- Fe1 O4 Os1 (space group I4_1md): r²SCAN+U energy of formation -1.43 eV per atom
- Cr4InGaN2 (space group P-6m2): r2SCAN meta-GGA nearest neighbours (Cr–N) 2.02 Å, nearest neighbours (Cr–Ga) 2.67 Å, nearest neighbours (Cr–In) 2.87 Å
- Te1 Zn1 (space group Cmcm): r²SCAN+rVV10 (remark: has imaginary modes; without LO-TO splitting) top optical phonon 151 cm⁻¹ [measured: Te1 Zn1 (zinc blende, F-43m): highest zone-centre phonon 177 cm⁻¹ (single crystal, 300 K, off-resonance Raman)]
- CaMo2O4 (space group Fd-3m), u: 4.2, double counting: following, bands: r2scan, kelvin: 600: r²SCAN+DMFT at 600 K with U = 4.2 eV magnetic ions' share of the states at the poorer edge of the gap by DMFT, taken as 0 if there is no gap or a wide band sets it 83 %